compound	symmetry	system	expt.	functional	remark	result
2H β-gallium selenide	-	Se-site P (PSe), in the growth environment that most promotes this defect	-	r²SCAN+rVV10 with HSE06 band edges	-	E_form (E_F at midgap) 0.61 eV
CaPdZnSn₂	No. 119	-	-	r2SCAN	-	volumetric mass density 6.55 g/cc
Na₂TaBiO₆	No. 146	-	-	r2SCAN	-	a-axis lattice constant 5.572 Å; lattice parameter c 13.82 Å; volumetric mass density 7.133 g/cc; average nearest-neighbor distance 2.057 Å; minimum first-shell coordination distance d_min of Na 2.318 Å; distance from Na to its farthest first-shell neighbor 2.334 Å
La₂MgN	No. 160	-	-	r²SCAN+rVV10	-	partial DOS of La 5d states at E_F per eV and La atom 0.44; partial DOS of La 4f states at E_F per eV and La atom 0.061; partial DOS of N 2p states at E_F per eV and N atom 0.080
Tl₃ErI₆	No. 5	-	-	HSE06	4f levels left out	calculated direct band gap 3.46 eV
Sr₃Fe₂WO₉	No. 12	-	-	r²SCAN+U	-	m_e*[001] 0.71 m_0
YZnSi	No. 194	-	-	r2SCAN	-	plasma frequency 3.66 eV; √⟨v_F²⟩ 5.07 ×10⁵ m/s; ρλ 19.5 ×10⁻¹⁶ Ω m²; lowest Drude plasma frequency 2.61 eV; largest intraband plasma frequency 4.09 eV; figure of merit ρλ along the optimal transport axis 15.9 ×10⁻¹⁶ Ω m²
NaGeO(AsO₄)	No. 15	-	-	r2SCAN	-	conduction-band density-of-states effective mass 0.38 m_0; CB effective density of states at room temperature 5.8e+18 cm^-3; energy separation between the two lowest conduction bands 1.98 eV; effective mass (holes) 4.0 m_0; density of states effective mass of holes 7.6 m_0; effective valence band density of states (300 K) 5.3e+20 cm^-3
Ba₂IrAuN	No. 123	-	-	r²SCAN+rVV10	-	reflection dip wavelength λ_dip 710 nm; reflectance R(λ_dip) 37 %
ErPdBi	No. 216	-	a = 6.595 Å (300 K, powder X-ray diffraction)	SCAN	-	a-axis lattice constant 6.588 Å
CaMg3Pd4	P4/mmm	-	-	r2SCAN	-	zz component of the Ca electric-field-gradient tensor in its principal axis system -0.01 ×10²¹ V/m²; zz component of the Pd electric-field-gradient tensor in its principal axis system -3.63 ×10²¹ V/m²; Pd quadrupolar asymmetry parameter η_Q 0.53; absolute value of the nuclear quadrupole coupling constant of palladium 58.0 MHz; Pd NQR frequency ν_NQR (highest line) 16.6 MHz
BaPdIn₄	No. 63	-	-	r2SCAN	-	occupation n_5p per Ba atom 5.9; occupied Ba 5p band centre relative to E_F -13.54 eV; occupation n_4d per Pd atom 9.3; occupied Pd 4d band centre relative to E_F -3.21 eV; occupation n_5s per In atom 1.3; occupied In 5s band centre relative to E_F -5.16 eV
Eu₃Rh₂B₂N₃	No. 139	-	-	r2SCAN	-	reflectance at a wavelength of 450 nm 38 %; reflectance at a wavelength of 550 nm 42 %; reflectance at a wavelength of 633 nm 49 %; reflectance at a wavelength of 650 nm 49 %
Li₂CuSn	No. 216	-	-	r2SCAN	-	bulk modulus 58 GPa
RbNaMnS₃	No. 2	-	-	r²SCAN+rVV10	-	magnetic moment 0.50 Bohr magnetons per atom
Sr₃Te₂S	No. 139	Sr-site Li (LiSr), site at 0 0 0, multiplicity 2, Wyckoff letter a	-	DD-RSH-CAM	further charges may be stable	transition level (+/-) above E_v 0.28 eV; transition level (+/-) below E_c 2.75 eV
ordered Sr₀.₈Ca₀.₂F₂	No. 87	-	-	r2SCAN	-	E_hull 8 meV per atom; crystal binding energy relative to isolated atoms 5.44 eV/atom; volumetric mass density 4.12 g/cc
Hf₂Te(001) [C2/m] grown on SrGa₄O₇(110) [C2/c]	-	-	-	r²SCAN+rVV10	-	minimum atom–atom distance between film and substrate 1.92 Å; interfacial dipole shift 0.190 eV
Ru2O5	C2/c	(100) surface, ending in half a plane of O over O and Ru	-	r2SCAN	-	site-projected magnetic moment of the outermost Ru atoms 0.71 μ_B
Cs2NbI4Br2	I4/mmm	-	-	r²SCAN+rVV10	-	absolute value of the nuclear quadrupole coupling constant of niobium 54.7 MHz; Nb NQR frequency ν_NQR (highest line) 9.12 MHz; zz component of the I electric-field-gradient tensor in its principal axis system 29.0 ×10²¹ V/m²; I quadrupolar asymmetry parameter η_Q 0.28; absolute value of the nuclear quadrupole coupling constant of iodine 483 MHz; I NQR frequency ν_NQR (highest line) 143 MHz
Ac₂PH₂Cl	No. 164	-	-	r2SCAN	-	VB1–VB2 splitting 0.27 eV
VSi₃C₄	No. 8	-	-	PBEsol+DMFT	-	largest lasting magnetic moment of any d shell in the paramagnetic regime 0.581 μ_B; maximum equal-time d-shell moment 1.778 μ_B; quasiparticle mass enhancement factor m*/m_b 1.483
Mg3Cu4Al2	C2/m	-	-	r2SCAN	-	plasma frequency 4.80 eV; √⟨v_F²⟩ 7.29 ×10⁵ m/s; ρλ 16.8 ×10⁻¹⁶ Ω m²; lowest Drude plasma frequency 4.60 eV; largest intraband plasma frequency 5.04 eV; figure of merit ρλ along the optimal transport axis 16.0 ×10⁻¹⁶ Ω m²
Ti₃Fe₂Co	No. 123	-	-	r2SCAN	-	reflection dip wavelength λ_dip 520 nm; reflectance R(λ_dip) 51 %
GaSn₂Bi	No. 160	-	-	G₀W₀@r²SCAN	-	G0W0 quasiparticle lifetime of electrons 2 eV above the Fermi level 19.2 fs; G0W0 electron inelastic mean free path at 2 eV 12.9 nm; G0W0 electron inelastic mean free path at 5 eV 2.5 nm; hot-hole lifetime at 2 eV (G0W0) 12.0 fs; inelastic mean free path (IMFP) of 2 eV holes from G₀W₀ 6.6 nm
LiTlSe₂	No. 122	-	-	r²SCAN+rVV10	-	mean Li Bader volume 3.7 Å^3; mean Tl Bader volume 26.3 Å^3; mean Se Bader volume 38.5 Å^3
GdVO₄ (gadolinium vanadate)	No. 125	-	-	r2SCAN	-	conduction-band density-of-states effective mass 1.4 m_0; CB effective density of states at room temperature 4.3e+19 cm^-3; gap to the next-higher conduction band in the same spin channel 0.18 eV; effective mass (holes) 3.8 m_0; density of states effective mass of holes 8.6 m_0; effective valence band density of states (300 K) 6.3e+20 cm^-3
Sc3Co2Ge3	Cmcm	wavelength: 633, thickness: 10	-	PBEsol, for the best-conducting or the mean polarisation	above a zero of ε1 at 1.03 eV that is too damped to count	lowest plasmon energy for the electric field along the most conductive direction or averaged over directions 16.65 eV
C₁₄H₁₂Co₃N₂O₁₂	No. 2	-	-	r²SCAN+rVV10	-	H–O nearest-neighbor distance 0.97 Å; H–C nearest-neighbor distance 1.08 Å; C–O nearest-neighbor distance 1.25 Å; N–C nearest-neighbor distance 1.34 Å; smallest carbon–carbon separation d_min 1.38 Å; Co–O nearest-neighbor distance 2.03 Å
BePdW₂O₈	No. 84	(100) facet	-	r2SCAN	may be polar	surface energy 0.52 J/m²
SrPdPt2Ga4	R-3m	-	-	r2SCAN	-	bulk modulus 85 GPa
Bi₃InS₆	No. 160	-	-	r²SCAN + SOC	-	spin-splitting energy ΔE (VB) 15 meV; valence-band linear Rashba/Dresselhaus spin-splitting coefficient 0.24 eV Å; conduction-band spin splitting Δ_c 11 meV; conduction-band spin-splitting coefficient α 0.45 eV Å